DFT results

formula  symmetry  system  functional  remark  result  observed
MnFe3As4  P21/m, no. 11  -  DFT (r2SCAN)  -  net moment 0.0 μB/atom  -
γ-TiAl  P4/mmm  -1.5% biaxial strain in the (001) plane  PET-MAD-S 1.6 (machine-learned potential)  -  volume 16 Å³/atom  -
anti-K2NiF4-type Ca4As2O  -  -  DFT (r2SCAN)  -  density 3.42 g/cm³; energy above competing phases -69 meV/atom; cohesive energy 4.37 eV/atom  -
SnS, doped with 10^19.46 cm⁻³ Na and 10^19.4 cm⁻³ Pb, grown at 200 °C with anion share 1  -  -  VASP (PBEsol with hybrid band edges)  an upper limit  log10 of the compensating charge per cm³ 12  -
SrBe2(PO4)2  P321, no. 150  -  DFT (r2SCAN)  -  net moment 0.0 μB/atom  -
WP  P-6m2  -  phonons alone in PBEsol, at 300 K, with spin-orbit coupling  -  phonon-limited resistivity at 300 K, with spin-orbit coupling 10.31 μΩ cm; mean free path of electrons at 300 K, with spin-orbit coupling 10.3 nm  -
In3GaPAs2Sb  Pm  -  DFT-PBEsol  -  density 5.396 g/cm³; mean distance to the nearest neighbour 2.537 Å; lattice constant a 7.395 Å; lattice constant b 4.281 Å; lattice constant c 7.401 Å; β of the conventional cell 109.7 °  -
InGa2AsP2  Cm  -  r²SCAN+rVV10  -  net moment 0.0 μB/atom  -
TlPbBr3  Cmcm, no. 63  -  r²SCAN+rVV10  -  net moment 0.0 μB/atom  -
CuBaAs  P-6m2, no. 187  -  DFT-PBEsol  -  lowest optical phonon at the zone centre (negative if imaginary) 100.1 cm⁻¹  -
Ca2PI  R-3m, no. 166  -  PET-OMAD-S (machine-learned potential)  -  elastic constant C44 19.06 GPa; Poisson's ratio (Hill average) 0.240; longitudinal speed of sound in a polycrystal 4.233 km/s; transverse speed of sound in a polycrystal 2.475 km/s; elastic Debye temperature 267.4 K  -
Sb2Se3  Pnma, no. 62  2D sheet, 2 monolayers  PBE+D3(BJ)  -  cleavage energy 0.6 J/m2  -
Nb3Al5  P4/mmm, no. 123  -  DFT (r2SCAN)  -  lowest optical phonon at the zone centre (negative if imaginary) 131.5 cm⁻¹  -
wurtzite BN  -  biaxially strained by -3.6% in the (10-10) plane  PBEsol on HSE06 bands with spin–orbit coupling  -  electron mobility at 300 K (mean over directions) 4950 cm²/(V s); electron mobility at 300 K (in the strained plane, on average) 5679 cm²/(V s); electron mobility at 300 K (normal to the strained plane) 3494 cm²/(V s); hole mobility at 300 K (mean over directions) 1232 cm²/(V s); hole mobility at 300 K (in the strained plane, on average) 1554 cm²/(V s); hole mobility at 300 K (normal to the strained plane) 587.6 cm²/(V s)  BN (cubic, F-43m): hole mobility 500 cm²/(V s) (5e+18 carriers per cm³, Hall mobility, p-type); unstrained BN (cubic, F-43m): electron mobility 200 cm²/(V s) (300 K)
CsSbBSe3  C2/m, no. 12  -  r²SCAN+rVV10  -  net moment 0.0 μB/atom  -
Sc2NiAs  Amm2, no. 38  -  r²SCAN, harmonic  -  ratio of the lowest phonon gap's upper edge to its lower (1 if there is no gap) by r2SCAN 1; top of the phonon spectrum by r2SCAN 295 cm⁻¹; lowest optical phonon at Γ (negative if imaginary) by r2SCAN 131 cm⁻¹; mean frequency of Ni's vibrations by r2SCAN 144 cm⁻¹; root-mean-square displacement of Ni along one axis at 298 K by r2SCAN 0.096 Å; root-mean-square displacement of Ni along one axis at 0 K by r2SCAN 0.0476 Å  -
LiBeN  Pnma  -  r²SCAN+rVV10  -  volume 7 Å³/atom  LiBeN (P21/c): volume 8.58 Å³/atom (diffraction)
pyroxmangite (MnSiO3)  P-1  -  r²SCAN+U  the magnetic order is undecided  net moment 0.4 μB/atom  -
Nb3SeBr7  P3m1, no. 156  temperature: 300  Boltzmann equation in PET-MAD, on a structure that the potential relaxed and DFT didn't  -  mean lattice thermal conductivity at 300 K by the Boltzmann equation in a learned potential 2.84 W/(m K); mean lattice thermal conductivity with one isotope of each element at 300 K by the Boltzmann equation in a learned potential 2.86 W/(m K); mean width of the phonons, as a share of their frequency, at 300 K by the Boltzmann equation in a learned potential 1.3 %; share of the lattice thermal conductivity that is tunnelling between modes at 300 K by the Boltzmann equation in a learned potential 2 %; share of the heat-carrying phonons' scattering that is by four-phonon collisions at 300 K by the Boltzmann equation in a learned potential 5 %; free path beyond which half of the heat is carried at 300 K by the Boltzmann equation in a learned potential 44.8 nm  -
ScZnPS  P63mc, no. 186  -  r²SCAN+rVV10  -  volume 19 Å³/atom  -
MgC2  P42/mnm, no. 136  -  DFT-PBE  -  energy of formation 0.4 eV/atom  formation enthalpy 21 kcal/mol (298 K)
RbCo2F6  P42/mmc, no. 131  -  r²SCAN+U  -  density 4.15 g/cm³; energy above competing phases 60 meV/atom  -
Eu2SbAs  R-3m, no. 166  -  DFT (r2SCAN)  -  density 6.81 g/cm³; energy above competing phases 69 meV/atom; cohesive energy 3.64 eV/atom; states at Fermi level 1.33 per eV per atom  -
double perovskite La2MgZrO6  -  -  DFT (r2SCAN)  without LO-TO splitting  top optical phonon 678 cm-1  -